DFT results

With PBEsol, we obtain for CdGeAsSb (Cc) (+2% biaxial strain in the (100) plane) a lowest Γ-point phonon frequency excluding acoustic modes (imaginary reported as negative) of 38.47 cm^-1.
Calculations on Ga$_{4}$Co$_{5}$La$_{2}$ (Fmmm) with r2SCAN yield an abs(C$_{Q}$) for Ga of 32.9 MHz and a Ga NQR frequency ν$_{NQR}$ (highest line) of 17.6 MHz.
With r2SCAN+rVV10, we obtain for Au$_{2}$CsAs (Cmcm) a convex hull distance ΔE$_{hull}$ of 56 meV/atom, a cohesive energy of 3.24 eV/atom, a mass density of 7.81 g/cc and a SOC-corrected formation energy of -0.358 eV/atom.
Calculations on MnNa$_{2}$SiO$_{4}$ (Pc) with r2SCAN+U and HSE06 (remark: signs depend on the cell's orientation) yield a piezoelectric strain coefficient d$_{31}$ of -0.2 pC/N, a piezoelectric strain coefficient d$_{32}$ of 0.0 pC/N, a piezoelectric strain coefficient d$_{33}$ of 0.1 pC/N and a piezoelectric strain coefficient d$_{35}$ of 7.6 pC/N.
With r2SCAN, we obtain for Eu$_{4}$Ge$_{3}$Si (Pmm2) an EFG V$_{zz}$ (Si) of -3.77 ×10²¹ V/m² and a (V$_{xx}$ − V$_{yy}$)/V$_{zz}$ at the Si site of 0.83.
With r2SCAN + spin-orbit coupling, we obtain for electron carriers in Ga$_{2}$Se$_{5}$ (C2/m) a max. power factor/τ (Seebeck magnitude ≥ 100 μV/K, T = 300 K) of 6.2 ×10¹⁰ W/(m K² s).
Calculations on electrons in DyCuPb (P63mc) with r2SCAN + spin-orbit coupling (remark: The undoped crystal's own electrons and holes change the coefficient by 10 μV/K or more up to 10²¹ per cm³ at 300 K, up to 10²¹ at 600 K and up to 10²¹ at 900 K, and the second set's often at heavier doping and lower temperature too. Those values hang on the overlap, and on giving electrons and holes the same relaxation time. r2SCAN can close a real gap. In the DFT code and without spin-orbit coupling, HSE06 gives these bands no gap) yield a S at carrier concentration 1e+18 cm⁻³ and T = 600 K of -27 uV/K, a S at carrier concentration 1e+19 cm⁻³ and T = 600 K of -27 uV/K, a S at carrier concentration 1e+20 cm⁻³ and T = 600 K of -28 uV/K and a S at carrier concentration 1e+21 cm⁻³ and T = 600 K of -29 uV/K.
Calculations on Zn$_{3}$SrO$_{4}$ (P3$_{1}$21) with r2SCAN yield a mass density of 5.50 g/cc and a cohesive energy of 4.15 eV/atom.
Calculations on URb$_{2}$F$_{8}$ (Imm2) with r2SCAN yield an effective hole mass along the crystallographic c axis of 19 m0, a hole effective mass along [010] of 35 m0 and a hole eff. mass (a direction) of 38 m0.
Calculations on scheelite-type VLuO$_{4}$ (+2.4% biaxial strain parallel to (110)) with r2SCAN-L yield a calculated smallest direct gap of 2.487 eV. As measured, unstrained VLuO4 (I41/amd) has a band gap of 3.87 eV (luminescence excitation spectra).
With r2SCAN, we obtain for SnRuCe (C2/m) a DOS at the Fermi level (SOC included) of 0.66 per eV per atom.
With PBEsol+DMFT, we obtain for a (11-20)-oriented surface of Al$_{3}$Cu$_{2}$Ni$_{2}$ (R3m) (5.4 Å slab) a largest long-lived d-shell local moment in the paramagnetic state of 0.253 Bohr magnetons, a max. d-shell μ$_{inst}$ of 0.979 Bohr magnetons and a QP mass enhancement of 1.396.